Simulation summary

Crystal & Symmetry & System & Method & Remark & Result & measured \\
\hline
orthorhombic Cu$_{2}$SnTe$_{3}$(010)/tetragonal AgInS$_{2}$(101), fit 2 & - & - & r2SCAN+rVV10 with HSE06 band edges & this method failed a lab check: a barrier's change between two metals on one substrate & electron barrier height 0.479 eV; hole barrier height 0.975 eV & - \\
HfSe$_{3}$ & P2$_{1}$/m, No. 11 & +1.5% uniaxial strain along [010] & LDA & - & theoretical energy band gap 0.3 eV & unstrained HfSe3 (P21/m): band gap 1.02 eV \\
P-6m2 GaSe(0001) on Pnma GeSe(100) & - & - & r2SCAN+rVV10 & - & separation work 0.287 J/m^2; shortest film–substrate distance 3.46 Å; interfacial dipole energy -0.0979 eV & - \\
TaSn$_{3}$S$_{7}$Se & P3m1, No. 156 & $\mathrm{Se_{Sn}}^{0}$ (site 3 of 3), 36-atom cell, from the pure elements & rVV10 & - & formation energy 2.0 eV & - \\
Ba$_{2}$CeTaO$_{6}$ & C2/m, No. 12 & - & r2SCAN+U & - & Ta 5d PDOS per atom integrated over occupied states 2.3; occupied Ta 5d band centre relative to the VBM -6.02 eV; O 2p PDOS per atom integrated over occupied states 5.0; occupied O 2p band centre relative to the VBM -4.56 eV & - \\
Ag$_{16}$Al$_{15}$SbTe$_{8}$Se$_{24}$ & P1, No. 1 & - & HSEsol & with spin-orbit coupling & decomposition energy (negative if stable) 36 meV atom⁻¹ & - \\
ZrTi$_{2}$InC & P4/mmm, No. 123 & - & r²SCAN & - & elastic constant C$_{11}$ 288 GPa; elastic constant C$_{12}$ 96.9 GPa; elastic constant C$_{13}$ 61.1 GPa; elastic constant C$_{33}$ 299 GPa; elastic constant C$_{44}$ 61.8 GPa; elastic constant C$_{66}$ 107 GPa & - \\
a-Ti–Nb–Si–O (23.9 at.% Ti, 6.5 at.% Nb, 1.9 at.% Si and 67.7 at.% O) & - & - & r2SCAN+rVV10 & a learned potential made the glass & dens. 4.00 g/cm³ & - \\